Simulation summary

Crystal	Symmetry	Case	Functional	Computed band gap [eV]	lab value
SrIrCoSi2	I-4m2	(100) surface, 6.0 Å film	optB88-vdW	0.0	-
NbIrNiAl	F-43m	-	HSE06	0.0	-
monoclinic FeZnP2O7	P21/c, monoclinic	-	HSE06	4.0	-
tetragonal Al4Pt3MgSr2	P-4m2, tetragonal	-	r2SCAN	0.0	-
FrRb4H5	Immm	(100) surface, 4.2 Å film	HISS	3.4	-
monoclinic CoNb2Ge	P21/m, monoclinic	-	r2SCAN	0.0	-
cubic pyrochlore Re2Cd2O7	-	-	HSE06	0.0	band gap = 0 eV (pyrochlore, a metal, no gap)
MgZn2O3	I4/mmm	-	GW (G0W0@r²SCAN)	3.6	MgZn2O3 (alloy, P63mc): band gap = 3.99 eV (film, optical transmission)
tetragonal Pt2CeGe2	P4/nmm, tetragonal	-	r2SCAN	0.0	-
tetragonal ZnCuAgGeTe4	I-4, tetragonal	-	HSE06	0.4	-
orthorhombic indium monosulfide	-	-	HSE06	1.8	band gap = 2.07 eV (β, orthorhombic, indirect)
tetragonal Fe2TeS6	P42/mnm, tetragonal	external pressure of 15 GPa	LDA	0.0	-
tetragonal Mg3BaTe4	P4/mmm, tetragonal	-	r²SCAN+D4	0.6	-
monoclinic InSc2Ge	P21/m, monoclinic	-	r2SCAN	0.0	-
MgCdZn2O4	I-42m	-	HSE06	2.5	-
orthorhombic FeSrO2	Cmcm, orthorhombic	-	HSE06	3.1	-
Nb3AlB4	Pmmm	-	r2SCAN	0.0	-
rhombohedral AlAg2Sr	R-3m, rhombohedral	-	HSE06	0.0	-
La4FeCuCo2Ge8	Cm	-3% biaxial strain in the (001) plane	HSE06	0.0	-
rhombohedral RaNi3V2O10H2	R-3m, rhombohedral	-	r²SCAN+U	2.8	-
tetragonal NiCoY2C	P4/mmm, tetragonal	-	r2SCAN	0.0	-
trigonal IrBaSiO6	P312, trigonal	-	optB86b-vdW	0.0	-
NaMg2AlTe4	I-42m	at 1.5 GPa	HSE06	3.0	-
monoclinic PuHCl5	C2/c, monoclinic	-	r²SCAN+rVV10	1.1	-
monoclinic hafnium oxide (HfO2)	C2/m, monoclinic	-	r²SCANh	6.4	HfO2 (phase not stated): band gap = 5.5 eV
cubic krypton (Kr)	Fm-3m, cubic	-	DSH	12.4	Kr (solid): band gap = 11.6 eV (ionization to conduction band bottom)
orthorhombic Ga2CdSiN4	Pmn21, orthorhombic	-	HSE06	3.2	-
Rb2NaAgBr4	Imma	-	HSE06	4.0	-
Bi4VTe7	P-3m1	-	HSE06	1.0	-
monoclinic tin(II) monofluorophosphate (SnPO3F)	P21/c, monoclinic	-	HSE06+D3	4.6	-
trigonal Ga2Ge7	P-3m1, trigonal	-	r2SCAN	0.0	-
WIrCo2	Cmcm	-1.6% biaxial strain in the (010) plane	PBEsol+DMFT	0.0	-